Calculated properties

Formula	Symmetry	Case	Functional	Remark	ω_max(Γ) [1/cm]	lab value
GaAl3Sb3As	No. 6	-	LDA	without LO-TO splitting	352	-
T′-La2CuO4	I4/mmm	+3% biaxial strain in the (110) plane	HSE06	without LO-TO splitting	483	unstrained La2CuO4 (Cmce): highest zone-centre phonon 684 cm⁻¹ (10 K, infrared reflectance with Kramers-Kronig analysis)
orthorhombic BaCu2S2	-	-	r2SCAN	without LO-TO splitting	295	-
In2SnS5	No. 1	-	HSE06	without LO-TO splitting	391	-
Ca2TaO4	No. 139	at 2 GPa	HSE06	without LO-TO splitting	700	-
Ti5Ir	P4/mmm	-	PBEsol	without LO-TO splitting	314	-
Gd2Mo2O7	No. 88	-	r2SCAN+U	without LO-TO splitting	725	-
PbMgSnTe3	No. 44	-	PBEsol	without LO-TO splitting	184	-
Rh3Ni3Cu	No. 8	-	SevenNet-l3i5 (machine-learned potential)	without LO-TO splitting	252	-
Tl2BaCd2Se4	No. 12	-	PET-OMat-S (machine-learned potential)	without LO-TO splitting	173	-
CaCuTeF	No. 129	(001) plane strained biaxially by +1.5%, remaining dimensions unchanged	r2SCAN	without LO-TO splitting	272	-
Pb7Sb2F20	No. 44	-	r2SCAN+rVV10	without LO-TO splitting	523	-
LiAgIn2S4	I-4	-	r2SCAN	without LO-TO splitting	351	-
SrO3	No. 41	-	r2SCANh	without LO-TO splitting	949	-
SrMgOTe	No. 186	-	r2SCAN+D3(BJ)-ATM	without LO-TO splitting	655	-
Pd4Au	C2/m	-	PBEsol	doubtful: it relaxed to a cell whose proportions differ from the given one's by over 8%; without LO-TO splitting	221	-